Simulation summary

We ran PBEsol+DMFT on Fe2Ru3CoAl6 (Amm2) and found that its electronic heat capacity coefficient is 74.08 mJ/(mol K²).

When SrGaF5 (C2/c) is calculated with r2SCAN, the CV,m at 50 K is 35.7 J/(mol K), the CV,m at 100 K is 79.1 J/(mol K), the CV,m at 200 K is 128.1 J/(mol K), the CV,m at 298 K is 149.1 J/(mol K), the CV,m at 600 K is 167.3 J/(mol K) and the CV,m at 1000 K is 171.5 J/(mol K).

We ran r2SCAN+rVV10 on La5IrS4 (I4/m) and found that its E above hull is 23 meV/atom, its cohesive energy of the solid is 6.20 eV/atom, its DOS(EF) is 0.88 per eV per atom, its Sommerfeld constant without mass enhancement is 20.7 mJ/(mol K²), its crystallographic density Dx is 6.52 g/cm^3 and its SOC-corrected formation energy is -2.097 eV/atom.

We ran r2SCAN on fergusonite-type neodymium tantalate (NdTaO4) and found that its vibrational entropy at 50 K is 9.0 J/(mol K), its vibrational entropy at 100 K is 33.0 J/(mol K), its vibrational entropy at 200 K is 82.8 J/(mol K), its vibrational entropy at 298 K is 124.2 J/(mol K), its vibrational entropy at 600 K is 214.2 J/(mol K) and its vibrational entropy at 1000 K is 286.8 J/(mol K).

We ran r2SCAN on Nb2PtSi2 (C2/m) and found that its E above hull is 42 meV/atom, its cohesive energy of the solid is 6.31 eV/atom, its DOS(EF) is 0.19 per eV per atom, its Sommerfeld constant without mass enhancement is 2.30 mJ/(mol K²), its crystallographic density Dx is 9.36 g/cm^3 and its SOC-corrected formation energy is -0.728 eV/atom.

We ran r2SCAN on Mn4Co8Ga3Ge (R-3m) and found that its E above hull is 1 meV/atom, its cohesive energy of the solid is 4.18 eV/atom, its DOS(EF) is 0.53 per eV per atom, its Sommerfeld constant without mass enhancement is 20.0 mJ/(mol K²) and its crystallographic density Dx is 8.83 g/cm^3.

We ran PBEsol+DMFT on the (0 0 1) face of ScTiSi (P4/nmm) (7.2 Å film) and found that its electronic heat capacity coefficient is 8.481 mJ/(mol K²).

We ran PBEsol+DMFT on NiCo2 (Fd-3m) (on the lattice of RhCo2) and found that its electronic heat capacity coefficient is 109.29 mJ/(mol K²).

When SbSiSe3 (R-3) is calculated with r2SCAN+rVV10, the CV,m at 50 K is 49.5 J/(mol K), the CV,m at 100 K is 83.5 J/(mol K), the CV,m at 200 K is 107.0 J/(mol K), the CV,m at 298 K is 115.5 J/(mol K), the CV,m at 600 K is 122.0 J/(mol K) and the CV,m at 1000 K is 124.0 J/(mol K).

We ran r2SCAN on stannite CuZn2InS4 and found that its CV,m at 50 K is 53.6 J/(mol K), its CV,m at 100 K is 108.0 J/(mol K), its CV,m at 200 K is 163.2 J/(mol K), its CV,m at 298 K is 181.6 J/(mol K), its CV,m at 600 K is 194.4 J/(mol K) and its CV,m at 1000 K is 197.6 J/(mol K).

When La2Rh3Hg (R-3m) is calculated with PBEsol+DMFT, the electronic heat capacity coefficient is 12.534 mJ/(mol K²).

We ran r2SCAN on CrMn5Fe2 (I4/mmm) and found that its E above hull is 39 meV/atom, its cohesive energy of the solid is 3.58 eV/atom, its DOS(EF) is 0.36 per eV per atom, its Sommerfeld constant without mass enhancement is 6.88 mJ/(mol K²) and its crystallographic density Dx is 6.88 g/cm^3.

When Y2Mo2O7 (Fd-3m) (+2% biaxial strain in the (001) plane, other dimensions held) is calculated with PBEsol+DMFT, the electronic heat capacity coefficient is 88.14 mJ/(mol K²).

When CaYbPI (R3m) is calculated with r2SCAN+rVV10, the E above hull is 6 meV/atom, the cohesive energy of the solid is 3.99 eV/atom, the DOS(EF) is 0.43 per eV per atom, the Sommerfeld constant without mass enhancement is 4.04 mJ/(mol K²), the crystallographic density Dx is 5.48 g/cm^3 and the SOC-corrected formation energy is -1.609 eV/atom.

We ran r2SCAN+rVV10 on Hf26.9Si7.2O61.3N4.6 glass (remark: a learned potential made the glass) and found that its S_vib(300 K) is 2.30 k_B per atom and its zero-point vibrational energy is 75.4 meV/atom.

When BaAg3Sb2 (C2/m) is calculated with r2SCAN+rVV10, the E above hull is 28 meV/atom, the cohesive energy of the solid is 3.35 eV/atom, the DOS(EF) is 0.22 per eV per atom, the Sommerfeld constant without mass enhancement is 3.06 mJ/(mol K²), the crystallographic density Dx is 7.63 g/cm^3 and the SOC-corrected formation energy is -0.458 eV/atom.

When YCu2Si2 (I4/mmm) is calculated with r2SCAN, the vibrational entropy at 50 K is 9.0 J/(mol K), the vibrational entropy at 100 K is 39.0 J/(mol K), the vibrational entropy at 200 K is 97.0 J/(mol K), the vibrational entropy at 298 K is 139.5 J/(mol K), the vibrational entropy at 600 K is 221.5 J/(mol K) and the vibrational entropy at 1000 K is 284.0 J/(mol K).

We ran r2SCAN on Ni3In2S2 (R-3m) and found that its E above hull is 0.0 meV/atom, its cohesive energy of the solid is 4.01 eV/atom, its DOS(EF) is 0.42 per eV per atom, its Sommerfeld constant without mass enhancement is 6.93 mJ/(mol K²) and its crystallographic density Dx is 6.94 g/cm^3.

We ran r2SCAN on Pt15ZnSn4 (P4/mmm) and found that its E above hull is 0.0 meV/atom, its cohesive energy of the solid is 5.38 eV/atom, its DOS(EF) is 0.43 per eV per atom, its Sommerfeld constant without mass enhancement is 20.0 mJ/(mol K²), its crystallographic density Dx is 18 g/cm^3 and its SOC-corrected formation energy is -0.360 eV/atom.

We ran r2SCAN+rVV10 on vulcanite copper monotelluride (CuTe) and found that its E above hull is 0.0 meV/atom, its cohesive energy of the solid is 3.39 eV/atom, its DOS(EF) is 0.35 per eV per atom, its Sommerfeld constant without mass enhancement is 1.68 mJ/(mol K²), its crystallographic density Dx is 6.99 g/cm^3 and its SOC-corrected formation energy is -0.065 eV/atom. Measurements on CuTe (Pmmn) find a cohesive energy of 578 kJ/mol (heats of formation), a density of 7.09 g/cm³ (orthorhombic, 298 K) and a formation enthalpy of -23.19 kJ/mol (powder, 298 K, high-speed emf).

When LaY2Co2 (C2/c) is calculated with r2SCAN, the E above hull is 113 meV/atom, the cohesive energy of the solid is 4.31 eV/atom, the DOS(EF) is 0.91 per eV per atom, the Sommerfeld constant without mass enhancement is 10.70 mJ/(mol K²) and the crystallographic density Dx is 6.06 g/cm^3.

We ran r2SCAN on Ca3Ti8S16 (C2/m) and found that its E above hull is 40 meV/atom, its cohesive energy of the solid is 5.13 eV/atom, its DOS(EF) is 0.41 per eV per atom, its Sommerfeld constant without mass enhancement is 25.9 mJ/(mol K²) and its crystallographic density Dx is 2.96 g/cm^3.

We ran r2SCAN on Rh8InSb2 (Immm) and found that its E above hull is 82 meV/atom, its cohesive energy of the solid is 4.85 eV/atom, its DOS(EF) is 0.73 per eV per atom, its Sommerfeld constant without mass enhancement is 19.0 mJ/(mol K²), its crystallographic density Dx is 11.12 g/cm^3 and its SOC-corrected formation energy is -0.213 eV/atom.

When CaMg6Ga (Amm2) is calculated with r2SCAN, the E above hull is 116 meV/atom, the cohesive energy of the solid is 1.93 eV/atom, the DOS(EF) is 0.41 per eV per atom, the Sommerfeld constant without mass enhancement is 7.76 mJ/(mol K²) and the crystallographic density Dx is 2.27 g/cm^3.